WC gives a sheet of ScGeBiTe4 a theoretical energy band gap of 0.88 eV.

r²SCAN predicts that Fe5Ge2Te2 [P-3m1] has a theoretical energy band gap of 0.00 eV.

HSE06 predicts that the (100) surface of Y5Bi4Se [I4/m] (14.5 Å film) has a theoretical energy band gap of 0.00 eV.

HSE06 gives monoclinic Al2 O11 Se4 [#7] a theoretical energy band gap of 4.71 eV.

r²SCAN predicts that rhombohedral Hg1 S2 Se2 Zn3 [#160] has a theoretical energy band gap of 0.58 eV.

HSE06 gives monoclinic Co1 La2 O6 Sn1 [#14] a theoretical energy band gap of 4.31 eV.

PBEsol predicts that L21 CrCo2Ge has a theoretical energy band gap of 0.00 eV.

HSE06 predicts that tetragonal C2 Ga4 S1 Se1 [#82] (lattice fixed to that of Al4C2SSe) has a theoretical energy band gap of 2.19 eV.

HSE06 gives orthorhombic Hf2 N4 Ti1 V1 Zr4 [#44] a theoretical energy band gap of 0.00 eV.

HSE06 predicts that trigonal Ca1 Cu2 Mg1 P2 [#164] has a theoretical energy band gap of 0.18 eV.

PBE0 predicts that TiV2O4 [Fd-3m] has a theoretical energy band gap of 2.95 eV.

r²SCAN gives monoclinic Ca2 Nb1 O6 Yb1 [#7] a theoretical energy band gap of 0.96 eV.

GW (G0W0@r²SCAN) gives trigonal K1 Nb3 O9 Rb2 [#156] a theoretical energy band gap of 3.98 eV.

AM05 predicts that V2B [I4/mcm] (at 20 GPa) has a theoretical energy band gap of 0.00 eV.

HSE06 gives orthorhombic La2 Pd1 Te3 [#62] a theoretical energy band gap of 0.67 eV.

HSE06 predicts that monoclinic Br4 In2 Na1 Rb1 [#10] has a theoretical energy band gap of 2.91 eV.

HSE06 gives magnesite (magnesium carbonate) a theoretical energy band gap of 7.16 eV.

HSE06 gives monoclinic Eu1 H2 O7 P2 [#15] a theoretical energy band gap of 2.97 eV.

r²SCAN gives La2Ni2In [P4/mbm] a theoretical energy band gap of 0.00 eV. In experiments on it, the band gap is 0 eV (a metal, no gap).

r²SCAN predicts that YPd2Au3 [Imm2] has a theoretical energy band gap of 0.00 eV.

r²SCAN0 gives cubic ordered Sn0.5Ge0.5F3 [#225] a theoretical energy band gap of 6.16 eV.

PBEsol gives orthorhombic Al2 B3 N4 P1 [#44] a theoretical energy band gap of 0.66 eV.

r²SCAN gives Y2Cu4Zn3Al [P-4m2] a theoretical energy band gap of 0.00 eV.

HSE06 gives Li3Pd4Sb [I4/mmm] a theoretical energy band gap of 0.00 eV.

r²SCAN gives Ir12In2Si7 [P-6] a theoretical energy band gap of 0.00 eV.

GW (G0W0@r²SCAN) predicts that orthorhombic HfO2 (hafnium dioxide) [#60] (-0.75% axial strain in the [001] direction) has a theoretical energy band gap of 6.82 eV. Experimentally, unstrained HfO2 (amorphous) has a band gap of 5.7 eV (electron energy loss spectroscopy).

HSE06 predicts that tetragonal Ag2 Mn1 Pb1 Te4 [#121] (lattice fixed to that of Ag2HgPbTe4) has a theoretical energy band gap of 0.00 eV.

r²SCAN gives tetragonal ordered NiGa0.25Al0.75 [#123] a theoretical energy band gap of 0.00 eV.

HSE06 gives a configurationally random alloy of MgSe0.244S0.756 [#216] a theoretical energy band gap of 4.17 eV.

HSE06 predicts that TaVSi2As2 [P4mm] has a theoretical energy band gap of 0.00 eV.

HSE06 gives tetragonal Ga1 Te4 Y5 [#87] a theoretical energy band gap of 0.00 eV.

OFR2 predicts that monoclinic MgGeO3 (magnesium metagermanate) [#11] (P = 2 GPa) has a theoretical energy band gap of 3.37 eV. As measured, MgGeO3 (Pbca) at ambient pressure has an optical gap of 5.68 eV (polycrystal, 295 K, diffuse reflectance).